First-principles data

Q: What does DFT (r2SCAN) give for La$_4$Sc in I4/mmm?
A: The rigidity modulus is 18.7 GPa, the Young's modulus of elasticity is 45.4 GPa, the ν is 0.21, the ρ is 5.62 g/cm3, the bulk modulus of elasticity is 25.7 GPa and the universal anisotropy index A^U is 1.7.

In experiments on Tb (P63/mmc), the shear modulus is 22.8 GPa (low reliability), the Young's modulus is 57.52 GPa, the Poisson's ratio is 0.261 (polycrystal, 295 K), the density is 8.25 g/cm³ (at STP) and the bulk modulus is 39 GPa (polycrystal, 298 K).
Q: What does DFT (r2SCAN) give for Tb in R$\bar{3}$m?
A: The rigidity modulus is 26.5 GPa, the Young's modulus of elasticity is 64.8 GPa, the ν is 0.23, the ρ is 8.11 g/cm3, the bulk modulus of elasticity is 39.4 GPa and the universal anisotropy index A^U is 0.25.

Q: What does DFT (r2SCAN) give for TiCr$_3$Ga$_2$C$_2$ in P3m1?
A: The rigidity modulus is 99.0 GPa, the Young's modulus of elasticity is 240 GPa, the ν is 0.21, the ρ is 6.19 g/cm3, the bulk modulus of elasticity is 137 GPa and the universal anisotropy index A^U is 0.02.

Task: estimate the DFT (r2SCAN) result for CaScPd2As2 in P63/mmc.
Answer: rigidity modulus 34.5 GPa, Young's modulus of elasticity 91.6 GPa, ν 0.33, ρ 6.48 g/cm3, bulk modulus of elasticity 82.7 GPa and universal anisotropy index A^U 0.40

Q: What does r2SCAN+rVV10 give for BaCu$_2$Te$_2$ in Pnma?
A: The rigidity modulus is 25.2 GPa, the Young's modulus of elasticity is 65.6 GPa, the ν is 0.30, the ρ is 6.81 g/cm3, the bulk modulus of elasticity is 54.8 GPa and the universal anisotropy index A^U is 0.20.

Task: estimate the r2SCAN+rVV10 result for C$_8$H$_{24}$MnN$_2$Se$_{10}$Sn$_4$ in I$\bar{4}$.
Answer: rigidity modulus 7.4 GPa, Young's modulus of elasticity 18.9 GPa, ν 0.28, ρ 3.29 g/cm3, bulk modulus of elasticity 14.5 GPa and universal anisotropy index A^U 1.1

Q: What does DFT (r2SCAN) give for LaYRh2 in Amm2?
A: The rigidity modulus is 24.5 GPa, the Young's modulus of elasticity is 67.3 GPa, the ν is 0.38, the ρ is 8.08 g/cm3, the bulk modulus of elasticity is 90.0 GPa and the universal anisotropy index A^U is 1.1.

Task: estimate the DFT (r2SCAN) result for Zr26AuP27 in Fm-3m.
Answer: rigidity modulus 78 GPa and Young's modulus of elasticity 197 GPa

Q: What does r2SCAN+rVV10 give for ordered HgSe$_{0.25}$S$_{0.75}$ in Pmn2$_1$?
A: The rigidity modulus is 12.7 GPa, the Young's modulus of elasticity is 35.4 GPa, the ν is 0.40, the ρ is 7.68 g/cm3, the bulk modulus of elasticity is 56.3 GPa and the universal anisotropy index A^U is 0.33.

Q: What does DFT (r2SCAN) give for Ba$_4$ZnIn$_3$ in P4/mmm?
A: The rigidity modulus is 15.1 GPa, the Young's modulus of elasticity is 37.4 GPa, the ν is 0.24, the ρ is 5.29 g/cm3, the bulk modulus of elasticity is 24.1 GPa and the universal anisotropy index A^U is 1.0.

Task: estimate the DFT (r2SCAN) result for DyHg$_2$ in P6/mmm.
Answer: rigidity modulus 34.1 GPa, Young's modulus of elasticity 88.8 GPa, ν 0.30, ρ 13.2 g/cm3, bulk modulus of elasticity 71.6 GPa and universal anisotropy index A^U 0.36

Q: What does DFT (r2SCAN) give for Pd$_6$AlSb in P4/mmm?
A: The rigidity modulus is 63.2 GPa, the Young's modulus of elasticity is 169 GPa, the ν is 0.34, the ρ is 10.6 g/cm3, the bulk modulus of elasticity is 173 GPa and the universal anisotropy index A^U is 0.30.